Calculated properties

crystal	symmetry	system	theory	remark	result	measured
Ba3Pd2Ga2	Immm	-	r²SCAN	-	volume-specific absorption cross-section σ_abs/V of a small sphere in H₂O (400–700 nm) 26 μm²/μm³; volume-specific absorption cross-section σ_abs/V of a small sphere in H₂O (700–1350 nm) 6.2 μm²/μm³	-
CoFeCrO4	Imma	at 300 K	r²SCAN+U	-	median phonon MFP for thermal transport 150 nm; median v_g (heat carriers) 3.8 km/s; κ-weighted median phonon relaxation time 33 ps	-
CrNbF6	P4/mmm	spins ferromagnetic	GGA-PBEsol	-	E_f -2.63 eV/atom	-
Ac5Nb2O12	C2/m	-	r²SCAN	-	average volume per atom 17.0 A^3/atom	-
MnFe3Co4	Im-3m	-	r²SCAN	-	Mn 3d partial density of states at the Fermi level per eV per Mn atom 0.21; Fe 3d partial density of states at the Fermi level per eV per Fe atom 0.094; Co 3d partial density of states at the Fermi level per eV per Co atom 0.076	-
Ti3Bi2	R-3m	-	r²SCAN	-	density 8.65 g/cm³	-
Fe2Ga2S5	P6_3/mmc	-	r²SCAN+rVV10	-	NN Ga–S separation 2.20 Å; NN Fe–S separation 2.47 Å	-
D022 VPt3	I4/mmm	-	the RPA on formation and cohesion (on r²SCAN's orbitals)	-	random-phase-approximation (RPA) formation energy -0.501 eV/atom	formation enthalpy = -110 kJ/mol (direct synthesis calorimetry at 1473 K)
BiNb15N20	Cm	-	r²SCAN	-	rigidity modulus 140 GPa; modulus of elasticity in tension 355 GPa	-
Ca2V2O7	C2/m	Cl substituting for O, Wyckoff position 2c at (0, 0, 0.5), growth conditions giving the defect its lowest formation energy	r²SCAN with HSE06 band edges	further charges may be stable	formation energy (charge +1, Fermi level at VBM) -1.69 eV; formation energy (charge 0, Fermi level at VBM) 1.71 eV	-
CuPtO4	I41md	-	HSE	-	theoretical E_g (one spin channel) 1.67 eV	-
NaBa4CuO4(CO3)2	I-42m	-	r²SCAN	without LO-TO splitting	highest-frequency Γ mode without LO–TO splitting 1448 cm^-1	-
CsMnF4	P4/n	-	r²SCAN+U	-	average volume per atom 16.8 A^3/atom	volume = 17.45 Å³/atom (293 K, diffraction)
Ba5(BO3)3(CN)	C222_1	-	r²SCAN	-	strongest IR peak position 1186 cm^-1; I_IR of the strongest band 3085 km/mol; total IR intensity 12125 km/mol; frequency of the highest polar LO mode 2120 cm^-1	-
vertical PtTeS/MoSTe heterostructure of monolayers	-	-	r²SCAN+rVV10	unreliable, as it has next to no gap	binding energy per unit area 18.94 meV Å⁻²; d_int 3.495 Å	-
HgBeSe2	Pna2_1	Se-site vacancy, under growth conditions most conducive to the defect, on the 4a site at (0.11, 0.15, 0.6)	r²SCAN with HSE06 band edges	-	formation energy with the Fermi level at midgap 1.48 eV	-
MoCrAs2	Imm2	-	r²SCAN	-	electronic density of states at the Fermi level N(E_F) 0.33 per eV per atom	-
HfS3	Cmcm	S-site vacancy, 8g (0.2, 0.91, 0.25), in the defect's most favourable growth limit	r²SCAN+rVV10 with HSE06 band edges	-	formation energy with the Fermi level at midgap 0.32 eV	-
double perovskite Ca2ScNbO6	-	-	r²SCAN	-	Froehlich coupling parameter of the electron polaron 2.59; polaron binding energy E_pol (electron) 215 meV; mean energy of the longitudinal polar phonons 80 meV	-
Hf2CuGa3	R-3m	-	r²SCAN	-	mean Hf Bader volume 16.1 Å3; mean Cu Bader volume 14.6 Å3; mean Ga Bader volume 16.4 Å3	-
GdPt	Pnma	-	GGA-PBE	in its own antiferromagnetic order	magnetization M 0.00 μB per atom	saturation moment per atom = 3.35 μB (polycrystal, 4.2 K, spontaneous magnetization)
LiScS2	I4_1/amd	-	HSE	-	theoretical band-gap energy 2.28 eV	-
Mg9PtSi10P20	I-4	-	r²SCAN	-	density 2.66 g/cm³; energy relative to the most stable decomposition products 42 meV/atom; E_coh 3.88 eV/atom	-
MnRh6Ir	P4/mmm	-	r²SCAN with spin–orbit coupling	-	MAE per unit volume 1.06 MJ/m³; magnetocrystalline anisotropy energy 0.73 meV per magnetic atom	-